| Element | Atomic electron affinity (eV) |
|---|---|
| phosphorus (P) | 0.75 |
| sulfur (S) | 2.08 |